- HfPd2Sn (cubic MnCu2Al-type full Heusler, Fm-3m, 16 atoms per cell, 300 K, powder XRD): conventional cell volume (experimental) 278.1 Å³
- K (bcc, Im-3m, 2 atoms per cell, low temperature, samples possibly strained): conventional cell volume (experimental) 142.6 Å³
- Gd3BS3O3 (P-1, Z = 2, 293 K, diffraction): conventional cell volume (experimental) 337.2 Å³
- Sm2Ti2O7 (cubic pyrochlore, Fd-3m, Z = 8, powder X-ray diffraction): conventional cell volume (experimental) 1070 Å³
- SiO2 (I4/mcm, 96 atoms per cell, diffraction): conventional cell volume (experimental) 1963 Å³
- CdH10S2N4O8 (P-1, Z = 1, 120 K, diffraction): conventional cell volume (experimental) 227.6 Å³
- GdVO4 (zircon, I41/amd, 24 atoms per cell, X-ray powder diffraction): conventional cell volume (experimental) 331.1 Å³
- PbS (Fm-3m, 8 atoms per cell, synchrotron X-ray powder diffraction): conventional cell volume (experimental) 210.2 Å³
- Sr2FeReO6 (double perovskite, I4/m, 20 atoms per cell): conventional cell volume (experimental) 243.3 Å³
- Ga9Ir2 (Pc, 22 atoms per cell, diffraction): conventional cell volume (experimental) 362.5 Å³
- Rb2TeCl6 (K2PtCl6 type, Fm-3m, Z = 4, 298 K, X-ray powder diffraction): conventional cell volume (experimental) 1079 Å³
- VO2 (rutile, P42/mnm, 6 atoms per cell, tetragonal high-temperature phase): conventional cell volume (experimental) 58.87 Å³
- ZrSe2 (hexagonal, P-3m1, Z = 1, single crystal): conventional cell volume (experimental) 75.63 Å³
- CNCl (Pmmn, 6 atoms per cell, diffraction): conventional cell volume (experimental) 129.8 Å³
- CuBi2O4 (P4/ncc, Z = 4, diffraction): conventional cell volume (experimental) 421.1 Å³
- Al2Cu (theta, tetragonal, I4/mcm, 12 atoms per cell, diffraction): conventional cell volume (experimental) 179.5 Å³